DFT results

compound  symmetry  functional  remark  result  experiment
Hg3CrSe2F6  P-3m1  r2SCAN+rVV10  -  density 6.97 g/cm³; energy above competing phases 60 meV/atom; cohesive energy 3.09 eV/atom  -
Ce₅Sm₂O₁₃  R3m, No. 160  HSE06 hybrid DFT  4f levels left out  theoretical band gap 2.77 eV  -
IrVO₄  P2₁, No. 4  HSE06 hybrid DFT  -  theoretical least direct gap 0.66 eV  -
RbTlAlF₅  P6̄m2, No. 187  r2SCAN meta-GGA  -  volume 17.8 Å³ per atom  -
YRuO3  Pnma  HSE06 hybrid DFT  -  theoretical band gap 1.79 eV  band gap 0.07 eV (temperature dependence of resistivity)
MgZnSi₂P₄  Pc, No. 7  r2SCAN meta-GGA  -  magnetic moment 0.00 μB per atom  -
Na₄BaO₃  R3̄m, No. 166  r2SCAN meta-GGA  -  density 3.66 g/cm³; energy above competing phases 3 meV/atom; cohesive energy 3.56 eV/atom  -
EuPdBi  Pnma, No. 62  r2SCAN meta-GGA  -  density 10.23 g/cm³; energy above competing phases -83 meV/atom; cohesive energy 3.73 eV/atom; states at Fermi level 0.79 per eV per atom  -